formula	space group	system	theory	volume per atom [Å³/atom]	measured
intermetallic Th$_2$Ni$_{17}$	P6$_3$/mmc	-	DFT-r2SCAN	12.5	volume = 13.00 Å³/atom (diffraction)
Cu$_2$Cr$_3$SbSe$_8$	R$\bar{3}$m	FM configuration	DFT-PBEsol	20.3	-
BaGd2NiO5	Immm	-	r2SCAN+U+rVV10	13.9	volume = 14.07 Å³/atom (diffraction)
intermetallic Pt$_2$ZnGa	P4/mmm	-	DFT-r2SCAN	14.4	-
lanthanum cobalt indium boride LaCo$_2$In$_2$B	P4/mmm	-	DFT-PBEsol	16.8	-
C6N4	P21/c	at 2 GPa	r2SCAN+D3(BJ)	13.2	-
intermetallic CoCuAl	Imma	-	EAM (force field)	13.7	-
orthorhombic germanium monosulfide	Pnma	-	r2SCAN+rVV10	21.1	volume = 20.54 Å³/atom (diffraction)
Ca$_2$La$_2$Pd$_2$CuAg	Cm	-	DFT-r2SCAN	25.3	-
barium iron cobalt phosphide BaFeCoP$_2$	I$\bar{4}$m2	-	DFT-HSE06	17.3	-
intermetallic Mg$_4$Ni$_3$In$_8$	P$\bar{4}$m2	-	DFT-r2SCAN	20.6	-
Cu$_2$Sn$_2$As$_3$Sb	C2	-	DFT-PBEsol	24.8	-
intermetallic NbVW$_6$	Cmmm	-	DFT-r2SCAN	15.8	-
ordered Mg$_{0.2}$Zn$_{0.8}$Te	I$\bar{4}$	-	DFT-r2SCAN	29.6	-
TiTaPt$_2$AlCu$_3$	Pmm2	-1% equibiaxial strain in (001)	MACE-MPA-0 (machine-learned potential)	14.4	-
intermetallic TiPtAu	P4/nmm	-	DFT (LDA)	15.5	-
intermetallic CrCo$_2$	Cmcm	+2% equibiaxial strain in (001)	PET-OMat-S (machine-learned potential)	11.0	-
In$_3$GaP$_3$As	Cm	-	MACE-MPA-0 (machine-learned potential)	25.9	-
Li2Ti3Sb3	P63/mcm	-	DFT-r2SCAN	19.1	-
KSbI$_4$	C2/m	-	SevenNet-0+D3(BJ) (machine-learned potential)	42.3	-
SrZnSi	C2/m	-	DFT-r2SCAN	22.0	-
tantalum rhodium silicide TaRh$_3$Si	C2/m	-	DFT-r2SCAN	14.0	-
aluminum antimonide (AlSb)	P6$_3$/mmc	+1% equibiaxial strain in (0001)	HSEsol	22.9	unstrained AlSb (F-43m): volume = 28.86 Å³/atom (diffraction)
Ba2YbInSe5	#36	-	r2SCAN+rVV10	29.4	-
zinc oxide (ZnO)	-	-	DFT-r2SCAN	11.8	volume = 11.90 Å³/atom (293 K, diffraction)
AuSbTe$_2$	Cmmm	-	WC	26.4	-
SrSi2	P-3m1	-	DFT-PBEsol	22.8	SrSi2 (P4332): volume = 23.26 Å³/atom (diffraction)
BaSrAg2P2	P-3m1	-2.4% biaxial strain in the (0001) plane	DFT-PBEsol	23.3	-
SrBiAsO$_6$	P312	-2.4% equibiaxial strain in (0001)	DFT-HSE06	13.8	-
ordered MgS$_{0.5}$Se$_{0.5}$	R$\bar{3}$m	-1% equibiaxial strain in (0001)	BEEF-vdW	19.2	-
Sn$_3$S$_5$Se	P31m	-	rVV10	24.2	-
Y3Au3Zn8	C2/m	-	DFT-r2SCAN	18.1	-